According to DFT-r2SCAN, orthorhombic Hf<sub>3</sub>Mn (#71) has a heat of formation of 0.02 eV atom⁻¹. According to rVV10, cubic Ba<sub>2</sub>ScAsO<sub>6</sub> (#225) (remark: doubtful: it includes the strain energy of another functional's geometry) has a heat of formation of -2.77 eV atom⁻¹. At the DFT-r2SCAN level, MgPdCuSn (F-43m) shows a heat of formation of -0.36 eV atom⁻¹. At the PET-MAD-S 1.6 (machine-learned potential) level, tetragonal TlLiZnS<sub>2</sub> (#119) shows a heat of formation of -0.98 eV atom⁻¹. At the DFT-PBEsol level, Zr6InZn (Pm-3) shows a heat of formation of -0.21 eV atom⁻¹. According to r2SCAN+rVV10, monoclinic Ga<sub>3</sub>P<sub>4</sub> (#4) (spin-unpolarized) has a heat of formation of -0.41 eV atom⁻¹. At the r2SCAN+rVV10 level, rhombohedral Dy<sub>2</sub>GeAt<sub>2</sub> (#166) shows a heat of formation of -1.28 eV atom⁻¹. At the DFT-r2SCAN level, orthorhombic Lu<sub>7</sub>YO<sub>12</sub> (#24) shows a heat of formation of -3.86 eV atom⁻¹. According to r2SCAN+U, rhombohedral Cs<sub>2</sub>LiTi<sub>3</sub>F<sub>12</sub> (#166) has a heat of formation of -3.56 eV atom⁻¹. At the DFT-r2SCAN level, orthorhombic CrPdAs (#62) (remark: doubtful: it includes the strain energy of another functional's geometry) shows a heat of formation of -0.34 eV atom⁻¹. According to DFT-r2SCAN, hexagonal Sr<sub>5</sub>V<sub>3</sub>O<sub>13</sub> (#176) has a heat of formation of -3.03 eV atom⁻¹. According to r2SCAN+U, Bi17W3O33 (P1) has a heat of formation of -1.53 eV atom⁻¹. At the DFT-r2SCAN level, hexagonal Sc<sub>4</sub>GaSiC<sub>2</sub> (#187) shows a heat of formation of -0.63 eV atom⁻¹. According to DFT-HSE06, HgMg2SeTe2 (C222) has a heat of formation of -0.77 eV atom⁻¹. According to DFT-r2SCAN, monoclinic KIr(PO<sub>4</sub>)<sub>2</sub> (#12) has a heat of formation of -1.89 eV atom⁻¹. According to DFT-r2SCAN, β-dimolybdenum nitride has a heat of formation of -0.33 eV atom⁻¹. In experiments on it, the formation enthalpy is -69.61 kJ/mol, or -0.2405 eV/atom (powder, 298 K, combustion calorimetry). At the DFT (LDA) level, orthorhombic MnFe<sub>2</sub> (#63) (remark: doubtful: it includes the strain energy of another functional's geometry) shows a heat of formation of -0.17 eV atom⁻¹. According to MS2, cubic Ru<sub>2</sub>TiSi (#225) has a heat of formation of -0.92 eV atom⁻¹. At the r2SCAN+rVV10 level, RuTeS (Pmn21) shows a heat of formation of -0.47 eV atom⁻¹. According to LAK, blue vitriol (CuSO<sub>4</sub>·5H<sub>2</sub>O) has a heat of formation of -1.16 eV atom⁻¹. In experiments on it, the formation enthalpy is -2279.6 kJ/mol for CuSO4(H2O)5 (chalcanthite, 298.15 K). According to r2SCAN+rVV10, triclinic C<sub>14</sub>H<sub>17</sub>ClN<sub>2</sub>OS<sub>2</sub> (#2) has a heat of formation of -0.14 eV atom⁻¹. According to DFT (LDA), hexagonal LiBaAs (#194) has a heat of formation of -1.11 eV atom⁻¹. At the AM05 level, orthorhombic Sc<sub>4</sub>Ag<sub>2</sub>MgCu (#38) (superlattice, 1/1 stacking) (remark: doubtful: it includes the strain energy of another functional's geometry) shows a heat of formation of -0.17 eV atom⁻¹. At the revPBE+D3 level, rhombohedral LaIr<sub>3</sub> (#166) shows a heat of formation of -0.45 eV atom⁻¹. At the DFT-r2SCAN level, Cu6Sn (P21/m) shows a heat of formation of 0.02 eV atom⁻¹. According to DFT-r2SCAN, tetragonal iridium (#136) has a heat of formation of 0.15 eV atom⁻¹. At the DFT-r2SCAN level, monoclinic Ca<sub>8</sub>RhZn<sub>2</sub> (#12) shows a heat of formation of -0.15 eV atom⁻¹. According to r2SCAN+rVV10, trigonal Rb<sub>3</sub>Ag<sub>2</sub>PdBr<sub>9</sub> (#164) has a heat of formation of -1.07 eV atom⁻¹. At the DFT-r2SCAN level, AlMn2YC (Cmcm, #63) shows a heat of formation of -0.27 eV atom⁻¹. At the r2SCAN+U level, trigonal LiSrUBr<sub>6</sub> (#163) shows a heat of formation of -1.97 eV atom⁻¹. According to DFT-PBEsol, orthorhombic Ga<sub>3</sub>B<sub>2</sub>P<sub>5</sub> (#44) has a heat of formation of -0.27 eV atom⁻¹. According to DFT-r2SCAN, rhombohedral Ta<sub>3</sub>V<sub>3</sub>Sb<sub>2</sub> (#155) has a heat of formation of -0.20 eV atom⁻¹.